Calculated properties

With DFT-r2SCAN, we obtain for Mn3CoNi12 (P4/mmm) a net magnetic moment of 1.32 μB per atom.
With DFT-r2SCAN, we obtain for Sc2Ir4PtAlB2 (P4/mbm) a net magnetic moment of 0.00 μB per atom.
With LDA+U, we obtain for rutile MoO2 (P42/mnm) a net magnetic moment of 0.67 μB per atom.
Calculations on Bi2IrSe5 (P2/m) with r2SCAN+rVV10 yield a net magnetic moment of 0.00 μB per atom.
Calculations on CuSeO3 (Pbca) with r2SCAN+U yield a net magnetic moment of 0.00 μB per atom. When CuSeO3 (Pnma) is measured, the saturation moment per atom is 0.16 μB (powder, SQUID magnetometry in 1 T).
With PBEsol+SOC, we obtain for Sr2MnO2Cl2 (I4/mmm) (uniaxial strain ∥ [001]: +1.6%) a net magnetic moment of 0.66 μB per atom.
With DFT-r2SCAN, we obtain for Fr3LiIrO4 (C2/c) a net magnetic moment of 0.00 μB per atom.
Calculations on Zr5PtFe4 (P4/mmm) (ferromagnetic) with DFT-r2SCAN yield a net magnetic moment of 0.23 μB per atom.